Simulation summary

Compound	Space group	experiment	Method	Result
trigonal Ac6NiMn5O18	#147	-	r²SCAN+U	largest atomic magnetic moment 3.77 μB; magnetisation μ0M 0.65 T; energy change from FM to the most stable non-FM ordering 17 meV per magnetic atom
L12 Pt3In	#221	volume = 15.86 Å³/atom (diffraction)	PBEsol	cell volume per atom 15.9 Å³ per atom